First-principles data

According to DFT (r2SCAN), Sc$_{2}$RhCu intermetallic [Fm-3m] has a free-carrier plasma frequency of 5.59 eV, a v$_{F}$,rms of 5.73 ×10⁵ m/s and a resistivity–mean free path product (ρλ) of 9.27 ×10⁻¹⁶ Ω m². According to MACE-MPA-0 (machine-learned potential), CuAl$_{5}$ intermetallic [P4/mmm] has a formation energy of -0.06 eV/atom. According to MS-PBEl, inverse perovskite Ti$_{3}$InN has a volume per atom of 14.8 A^3/atom. At the DFT (PBEsol) level, Ca$_{2}$Sn$_{2}$AsP [P4mm] shows a wavenumber of the lowest-lying optical phonon at the Brillouin zone centre (negative if imaginary) of 36.48 cm^-1, a ρ$_{ab}$ (phonon-limited, 300 K) of 18.72 μΩ cm, a c-axis ρ$_{e}$-ph at 300 K of 103.0 μΩ cm, an electron-phonon coupling strength λ of 0.420 and a mean free path of electrons at 300 K of 9.996 nm. At the DFT (r2SCAN) level, TiMnNiGa intermetallic [F-43m] shows a net spin moment of 0.00 Bohr magnetons per atom. At the DFT (r2SCAN) level, scheelite-type SmAsO$_{4}$ shows an electron density-of-states effective mass of 0.53 m0, an effective density of states in the conduction band at 300 K of 9.7e+18 per cm³, an energy separation to the next conduction band of 1.13 eV, a m$_{h}$* of 4.3 m0, a hole DOS mass m$_{dh}$ of 8.3 m0 and a VB effective density of states at 300 K of 6e+20 per cm³. At the r2SCAN+U+rVV10 level, MnVOF$_{5}$·4H$_{2}$O [P2$_{1}$] shows a D$_{calc}$ of 2.64 g/cm3 and a formation energy ΔE$_{cp}$ relative to the most competing phases of 7 meV/atom. According to r2SCAN+rVV10, C$_{8}$H$_{12}$CdN$_{10}$O$_{2}$ [Cc] has a V$_{zz}$(Cd) of -9.14 ×10²¹ V/m² and an electric field gradient asymmetry η at the cadmium nucleus of 0.70. According to DFT (r2SCAN), Ba2Pd6AlSn [C2/m] has a volume-specific absorption cross-section σ$_{abs}$/V of a small sphere in H₂O (400–700 nm) of 19 μm²/μm³ and a volume-specific absorption cross-section σ$_{abs}$/V of a small sphere in H₂O (700–1350 nm) of 6.5 μm²/μm³. According to DFT (r2SCAN), ZrRhPdSn intermetallic [F-43m] has a spectral position of the reflectivity minimum of 740 nm and a reflectivity at the dip of 39 %. At the hybrid DFT (HSE06) level, Zn substituting for In in InCuFe2Se4 [I-42m] (1 in 4) (remark: doubtful) shows a net spin magnetization integrated over the cell of 0.000 μ_B and a largest single-site spin moment (m$_{max}$) of 3.508 μ_B. At the DFT (r2SCAN) level, RbAu5 [P6/mmm] shows a volume per atom of 22.0 A^3/atom. As measured, it has a volume of 21.29 Å³/atom (diffraction). According to DFT (r2SCAN), the sodium indium gallium sulfide Na$_{2}$InGaS$_{4}$ [I-4] (with the lattice vectors of Na$_{2}$InGaSe$_{4}$) has an avg. NN distance r$_{NN}$ of 2.520 angstrom and a S-site bond length averaged over the 4 nearest neighbours of 2.710 angstrom. According to DFT (r2SCAN), a neutral vacancy on the Ag sublattice (V$_\text{Ag}$) (site 3 of 3) in Ba$_{2}$Ag$_{4}$SbAs$_{3}$ [P-4m2] (30-atom host supercell) has a mean radial displacement of the defect's first coordination shell (positive outward) of -0.210 angstrom and a displacement d$_{max}$ of the most displaced host atom of 0.343 angstrom. At the DFT (r2SCAN) level, Zr$_{3}$Ir$_{2}$PtZn$_{3}$ intermetallic [P-62m] shows a volume-specific absorption cross-section σ$_{abs}$/V of a small sphere in H₂O (400–700 nm) of 14 μm²/μm³ and a volume-specific absorption cross-section σ$_{abs}$/V of a small sphere in H₂O (700–1350 nm) of 5.7 μm²/μm³. According to r2SCAN+U, the lanthanum copper cobalt oxide La$_{2}$CuCoO$_{6}$ [P2$_{1}$/c] has a volume per atom of 11.7 A^3/atom.